Simulation summary

Tl2In2GaPb5 (space group P4/mmm) was studied in PBEsol, where its calculated energy band gap equals 0.00 eV.

Holes in Sr2Bi2O5 (space group P21/m) was studied in HSE06 + SOC, where its largest ratio of power factor to scattering time at 300 K equals 12 ×10¹⁰ W/(m K² s), its largest ratio of power factor to scattering time at 600 K equals 31 ×10¹⁰ W/(m K² s) and its largest ratio of power factor to scattering time at 900 K equals 46 ×10¹⁰ W/(m K² s).

Within r2SCAN+rVV10 with HSE06 band edges, Ru_i in 2H-MoS2 (space group P63/mmc) (Δμ at the growth limit of lowest defect ΔH_f) (remark: further charges may be stable) is found to have a charge-state +2 formation energy (E_F at the VB maximum) of 2.02 eV, a charge-state +1 formation energy (E_F at the VB maximum) of 2.47 eV, a charge-state 0 formation energy (E_F at the VB maximum) of 2.81 eV, a charge-state -1 formation energy (E_F at the VB maximum) of 3.62 eV and a charge-state -2 formation energy (E_F at the VB maximum) of 4.82 eV.

Within r2SCAN, Ni2GaAl (space group P4/mmm) is found to have a stiffness coefficient c11 of 216 GPa, a stiffness coefficient c12 of 160 GPa, a stiffness coefficient c13 of 158 GPa, a stiffness coefficient c33 of 220 GPa, a stiffness coefficient c44 of 118 GPa and a stiffness coefficient c66 of 120 GPa.

C16H17NO2 (space group P-1) was studied in r2SCAN+rVV10, where its E_hull equals 139 meV atom⁻¹, its cohesive energy per atom equals 4.99 eV per atom and its calculated density equals 1.39 g/cm³.

CB electrons in CaIn2As2 (space group R-3m) was studied in r2SCAN + SOC (remark: The undoped crystal's own electrons and holes change the coefficient by 10 μV/K or more up to 10¹⁸ per cm³ at 600 K and up to 10¹⁹ at 900 K, and the second set's often at heavier doping and lower temperature too. Those values hang on the gap, and on giving electrons and holes the same relaxation time. r2SCAN usually makes a gap too narrow. HSE06 gives these bands a gap of 0.44 eV), where its maximum S²σ/τ at 600 K for abs(S) ≥ 100 μV/K equals 18 ×10¹⁰ W/(m K² s).

cubic antiperovskite Mn3InN was studied in r2SCAN, where its local magnetic moment on In equals -0.07 μB.

C_O in O0.6364La0.1818Hf0.1818 glass (site-to-site average) was studied in HSE06 (remark: this method missed its lab check; a learned potential made the glass; only 1 of 6 sites gave a value), where its vertical CTL (0 → -1) vs. VBM equals 3.66 eV and its E_CBM − ε_vert(0→-1) equals 1.59 eV.

GdBiCu2O2S2 (space group P4mm) was studied in r2SCAN, where its m*_DOS (electrons) equals 0.33 m_0, its effective DOS N_c (T = 300 K) equals 4.7e+18 cm⁻³, its separation between the lowest conduction band and the next one of the same spin equals 1.05 eV, its hole mass equals 3.0 m_0, its density-of-states mass m_d* for holes equals 9.3 m_0 and its effective density of states in the valence band at 300 K equals 7.1e+20 cm⁻³.

Within r2SCAN, Ca4Ni4Ge3 (space group Cmcm) is found to have a formation energy per atom of -0.53 eV per atom.

C26H20FeN10O4S2 (space group P-1) was studied in r2SCAN+rVV10, where its energy separation to the next valence band of the same spin equals 2.14 eV and its depth of the opposite-spin valence-band top below the VBM equals 1.63 eV.

ZnPo (space group F-43m) was studied in PBEsol, where its polycrystalline longitudinal sound velocity equals 3.031 km/s, its transverse acoustic velocity v_T in polycrystalline form equals 1.592 km/s and its θ_D from the mean sound velocity equals 168.8 K.

YFe2Co9 (space group P4/mbm) was studied in r2SCAN, where its first-neighbor distance r(Co–Co) equals 2.21 Å, its NN Fe–Co separation equals 2.58 Å and its NN Y–Co separation equals 2.95 Å.

CuBrCl (space group Cm) was studied in r2SCAN+U+rVV10, where its E_hull equals 5 meV atom⁻¹ and its calculated density equals 4.30 g/cm³.

TaNiRuPt (space group Pmmm) was studied in r2SCAN, where its absorption cross section per particle volume (C_abs/V) for a small sphere immersed in water, 400 to 700 nm equals 7.5 μm²/μm³ and its absorption cross section per particle volume (C_abs/V) for a small sphere immersed in water, 700 to 1350 nm equals 2.5 μm²/μm³.

Within r2SCAN + SOC, LaAc4N5 (space group I4) is found to have a SOC-induced valence-band spin splitting of 75 meV, a spin-splitting parameter α of the valence band of 0.91 eV Å and a spin-splitting energy ΔE (CB) of 0.00 meV.

Ba3Cr2ZrO9 (space group C2) was studied in r2SCAN+U, where its V_zz(Cr) equals -4.95 ×10²¹ V/m², its Cr quadrupolar asymmetry parameter η_Q equals 0.63, its Cr NQCC (absolute value) equals 18.0 MHz, its highest ν_NQR(Cr) equals 9.56 MHz, its V_zz(Zr) equals 1.94 ×10²¹ V/m² and its Zr quadrupolar asymmetry parameter η_Q equals 0.35.

Within optB88-vdW, FeTl3 (space group P42/mnm) is found to have a net spin moment of 0.56 μB per atom.

Within HSE06, Mg6TiO8 (space group Fm-3m) is found to have a volume of 10.0 Å^3/atom.

Within r2SCAN, the (100) surface plane of β-GaAlO3 (O-terminated, with AlO beneath) is found to have a surface energy σ of 0.84 J m-2.

Within r2SCAN, the (100) surface of YCoIn5 (space group P4/mmm) (ending in 3 In over YCoIn2) is found to have a work function of 4.40 eV.

Cs2BaSrI6 (space group P21/c) was studied in PBEsol ΔSCF, scaled to measurement, where its estimated position of the lowest-energy 4f–5d absorption of trivalent cerium equals 3.48 eV.

CsPbPS4 (space group Pnma) was studied in r2SCAN+rVV10, where its stiffness coefficient c44 equals 0.3 GPa, its stiffness coefficient c55 equals 2.8 GPa and its stiffness coefficient c66 equals 10.1 GPa.

Within r2SCAN, BaYMg2 (space group P4/mmm) is found to have a net spin moment of 0.07 μB per atom.

NbCu3 (space group Pmmn) was studied in r2SCAN, where its bulk elastic modulus equals 180 GPa.

Electrons in CaBi2O6 (space group P42/mnm) was studied in HSE06 + SOC, where its largest ratio of power factor to scattering time at 300 K equals 2.1 ×10¹⁰ W/(m K² s), its largest ratio of power factor to scattering time at 600 K equals 5.8 ×10¹⁰ W/(m K² s) and its largest ratio of power factor to scattering time at 900 K equals 11 ×10¹⁰ W/(m K² s).

CdScAu2Si2 (space group P-6m2) was studied in HSE06, where its volume equals 18.1 Å^3/atom.

Within r2SCAN+U shifted to the HSE06 gap, CaVO3 (space group C2/c) is found to have a long-wavelength refractive index of 2.48, an ion-clamped dielectric constant of 6.13, a refractive index at a wavelength of 589 nm of 2.76, a Δn (long-wavelength limit) of 0.249, a birefringence at 589 nm of 0.445 and a photon energy at which the direct absorption coefficient reaches 1 μm⁻¹ of 2.65 eV.

Within r2SCAN, Y2In3Sn3 (space group Pmmm) is found to have a mean interband ε″ (800–2500 nm) of 47.

CoPd2HfO6 (space group P-1) was studied in r2SCAN+U, where its volume equals 11.3 Å^3/atom.

Sn3Pt2Se10 (space group P-3m1) (-2% (0001) biaxial strain) was studied in r2SCAN+D3(BJ), where its volume equals 23.7 Å^3/atom.

CuAu-ordered CuInS2 (-0.5% (001) biaxial strain) was studied in HSE06, where its perpendicular strain ε_⊥ along the (001) normal equals 0.646 %.